DFT-PBEsol run on rock-salt RbH (Fm-3m) (remark: doubtful) finished: average linear thermal expansion coefficient at room temperature = 37.51 ×10⁻⁶ K⁻¹, thermodynamic Grüneisen parameter γ_th at room temperature = 1.127, constant-pressure heat capacity (Cp) at room temperature = 40.60 J/(mol K), entropy (298.15 K) = 62.86 J/(mol K)
DFT-r2SCAN run on Ti₃CuZn₁₂ (P4/mmm) finished: E_hull = 13 meV per atom, cohesive energy of the solid = 2.41 eV per atom, DOS at E_F = 0.43 per eV per atom, bare linear specific-heat coefficient γ_b = 16.2 mJ/(mol K²), density = 7.24 g/cm3
PBEsol+DMFT run on W₂CoPtNi₂ (P4mm) finished: γ = 23.058 mJ/(mol K²)
r2SCAN, quasi-harmonic to first order, at constant pressure, with the electrons' part, if any run on Hf₄GaC₃ (P6₃/mmc) finished: r2SCAN isobaric heat capacity at room temperature = 162.4 J/(mol K)
PBEsol+DMFT run on ZrNbZn (I4mm) finished: γ = 7.011 mJ/(mol K²)
DFT-r2SCAN run on LaPd7Bi2 (I4/mmm) finished: E_hull = 90 meV per atom, cohesive energy of the solid = 4.13 eV per atom, DOS at E_F = 0.34 per eV per atom, bare linear specific-heat coefficient γ_b = 8.0 mJ/(mol K²), density = 10.79 g/cm3, formation enthalpy with spin-orbit coupling = -0.374 eV per atom
PBEsol+DMFT run on Pd4Ni5 (I4/mmm) finished: γ = 183.42 mJ/(mol K²)
r2SCAN+rVV10 run on anti-CdCl2-type cesium oxide (Cs2O) finished: Cv (T = 50 K) = 41.1 J/(mol K), Cv (T = 100 K) = 58.5 J/(mol K), Cv (T = 200 K) = 69.3 J/(mol K), Cv (T = 298 K) = 72.3 J/(mol K), Cv (T = 600 K) = 74.1 J/(mol K), Cv (T = 1000 K) = 74.7 J/(mol K) [experiment: heat capacity 76 J/(mol K) (298 K)]
DFT-r2SCAN run on Ca₆Au₅ (Immm) finished: E_hull = 52 meV per atom, cohesive energy of the solid = 3.45 eV per atom, DOS at E_F = 0.73 per eV per atom, bare linear specific-heat coefficient γ_b = 19.0 mJ/(mol K²), density = 7.25 g/cm3, formation enthalpy with spin-orbit coupling = -0.766 eV per atom
DFT-r2SCAN run on AgAu₃Zn₈ (Fmmm) finished: E_hull = 52 meV per atom, cohesive energy of the solid = 2.20 eV per atom, DOS at E_F = 0.31 per eV per atom, bare linear specific-heat coefficient γ_b = 8.8 mJ/(mol K²), density = 10.19 g/cm3, formation enthalpy with spin-orbit coupling = -0.131 eV per atom
PET-OMAD-S (machine-learned potential) run on WGe2 (I4/mmm) finished: entropy (298.15 K) = 93.00 J/(mol K)
DFT-r2SCAN run on Sc₂RuPd (P4/mmm) finished: E_hull = 0.0 meV per atom, cohesive energy of the solid = 5.46 eV per atom, DOS at E_F = 0.26 per eV per atom, bare linear specific-heat coefficient γ_b = 2.44 mJ/(mol K²), density = 7.27 g/cm3
DFT-r2SCAN run on LaY₂Pd (Pnma) finished: E_hull = 12 meV per atom, cohesive energy of the solid = 4.53 eV per atom, DOS at E_F = 0.72 per eV per atom, bare linear specific-heat coefficient γ_b = 6.80 mJ/(mol K²), density = 5.87 g/cm3
PBEsol+DMFT run on NbW₃ (Immm) finished: γ = 4.116 mJ/(mol K²)
DFT-r2SCAN run on Zr₆MoRu₅ (Cmmm) finished: E_hull = 16 meV per atom, cohesive energy of the solid = 6.54 eV per atom, DOS at E_F = 0.38 per eV per atom, bare linear specific-heat coefficient γ_b = 10.8 mJ/(mol K²), density = 9.10 g/cm3
DFT-PBEsol run on MgScIrPt (F-43m) finished: lowest Γ-point phonon frequency excluding acoustic modes (imaginary reported as negative) = 123.1 cm⁻¹, average linear thermal expansion coefficient at room temperature = 10.26 ×10⁻⁶ K⁻¹, thermodynamic Grüneisen parameter γ_th at room temperature = 1.991, constant-pressure heat capacity (Cp) at room temperature = 94.76 J/(mol K), entropy (298.15 K) = 130.24 J/(mol K)
DFT-r2SCAN run on CoNi₂As₄ (C2/m) finished: E_hull = 69 meV per atom, cohesive energy of the solid = 3.87 eV per atom, DOS at E_F = 0.39 per eV per atom, bare linear specific-heat coefficient γ_b = 6.51 mJ/(mol K²), density = 7.62 g/cm3
r2SCAN+U+rVV10 run on WBrCl₃ (P-1) finished: Cv (T = 50 K) = 43.0 J/(mol K), Cv (T = 100 K) = 79.0 J/(mol K), Cv (T = 200 K) = 107.5 J/(mol K), Cv (T = 298 K) = 116.0 J/(mol K), Cv (T = 600 K) = 122.5 J/(mol K), Cv (T = 1000 K) = 124.0 J/(mol K)
DFT-r2SCAN run on VCo6Ga5 (Cmmm) finished: E_hull = 10 meV per atom, cohesive energy of the solid = 4.16 eV per atom, DOS at E_F = 0.35 per eV per atom, bare linear specific-heat coefficient γ_b = 10.0 mJ/(mol K²), density = 8.89 g/cm3
r2SCAN+rVV10 run on 1T-titanium disulfide (TiS2) (P-3m1) finished: equilibrium volume at room temperature = 19.69 Å^3/atom, mass density at room temperature = 3.15 g/cm3, static bulk modulus B_0 = 32 GPa, 0 K bulk modulus = 31 GPa, 300 K bulk modulus = 27 GPa, heat capacity at constant pressure (T = 300 K) = 68.1 J/(mol K) [experiment: volume 19.14 Å³/atom (diffraction), density 3.22 g/cm³ (293 K), bulk modulus 45.9 GPa (by x-ray diffraction under pressure), heat capacity 16.231 cal/(mol K) (α, 298 K)]
r2SCAN+rVV10 run on Cs3Dy2US6 (C2/m) finished: E_hull = 7 meV per atom, DOS at E_F = 0.14 per eV per atom, bare linear specific-heat coefficient γ_b = 4.0 mJ/(mol K²), density = 5.47 g/cm3, total magnetization excluding 4f moments = 3 μB per formula unit, formation enthalpy with spin-orbit coupling = -2.012 eV per atom
DFT-r2SCAN run on LuTa₇O₁₉ (P-6c2) finished: Cv (T = 50 K) = 86 J/(mol K), Cv (T = 100 K) = 216 J/(mol K), Cv (T = 200 K) = 402 J/(mol K), Cv (T = 298 K) = 502 J/(mol K), Cv (T = 600 K) = 616 J/(mol K), Cv (T = 1000 K) = 651 J/(mol K)
DFT-r2SCAN run on CaMnFeAs₂ (I-4m2) finished: E_hull = 77 meV per atom, cohesive energy of the solid = 3.82 eV per atom, DOS at E_F = 0.14 per eV per atom, bare linear specific-heat coefficient γ_b = 1.60 mJ/(mol K²), density = 5.14 g/cm3
r2SCAN+rVV10 run on Ba₂MgZrSe₅ (Cmc2₁) finished: Cv (T = 50 K) = 93.6 J/(mol K), Cv (T = 100 K) = 164.7 J/(mol K), Cv (T = 200 K) = 204.3 J/(mol K), Cv (T = 298 K) = 215.1 J/(mol K), Cv (T = 600 K) = 222.3 J/(mol K), Cv (T = 1000 K) = 223.2 J/(mol K)
DFT-r2SCAN run on K₂RuOs₃O₁₂ (C2) finished: E_hull = 32 meV per atom, cohesive energy of the solid = 4.99 eV per atom, DOS at E_F = 0.26 per eV per atom, bare linear specific-heat coefficient γ_b = 11.2 mJ/(mol K²), density = 6.09 g/cm3, formation enthalpy with spin-orbit coupling = -1.309 eV per atom
DFT-r2SCAN run on base-centered orthorhombic (BCO) nitinol (TiNi) finished: Cv (T = 50 K) = 8.8 J/(mol K), Cv (T = 100 K) = 27.2 J/(mol K), Cv (T = 200 K) = 42.0 J/(mol K), Cv (T = 298 K) = 46.0 J/(mol K), Cv (T = 600 K) = 49.0 J/(mol K), Cv (T = 1000 K) = 49.6 J/(mol K) [experiment: TiNi (phase not stated): heat capacity 46.75 J/(mol K) (298 K)]
PBEsol+DMFT run on Ti₂AlSi (P4/mmm) finished: γ = 7.548 mJ/(mol K²)
DFT-r2SCAN run on Zr₂IrAu (P4/mmm) finished: E_hull = 101 meV per atom, cohesive energy of the solid = 6.18 eV per atom, DOS at E_F = 0.84 per eV per atom, bare linear specific-heat coefficient γ_b = 7.92 mJ/(mol K²), density = 12.74 g/cm3, formation enthalpy with spin-orbit coupling = -0.708 eV per atom
DFT-r2SCAN run on Er₂Ni₂Sn (P4/mbm) (remark: 4f levels left out) finished: E_hull = 18 meV per atom, DOS at E_F = 0.54 per eV per atom, bare linear specific-heat coefficient γ_b = 6.35 mJ/(mol K²), density = 9.98 g/cm3, formation enthalpy with spin-orbit coupling = -0.621 eV per atom
DFT-r2SCAN run on Sr2InGaS5 (Cmc21) finished: Cv (T = 50 K) = 64.8 J/(mol K), Cv (T = 100 K) = 133.2 J/(mol K), Cv (T = 200 K) = 190.8 J/(mol K), Cv (T = 298 K) = 207.9 J/(mol K), Cv (T = 600 K) = 220.5 J/(mol K), Cv (T = 1000 K) = 223.2 J/(mol K)
DFT-r2SCAN run on V₃Rh₄Cu (Pmma) finished: E_hull = 39 meV per atom, cohesive energy of the solid = 5.31 eV per atom, DOS at E_F = 0.57 per eV per atom, bare linear specific-heat coefficient γ_b = 10.80 mJ/(mol K²), density = 9.83 g/cm3
DFT-r2SCAN run on CuZnGa (F-43m) finished: E_hull = 77 meV per atom, cohesive energy of the solid = 2.77 eV per atom, DOS at E_F = 0.31 per eV per atom, bare linear specific-heat coefficient γ_b = 2.19 mJ/(mol K²), density = 7.10 g/cm3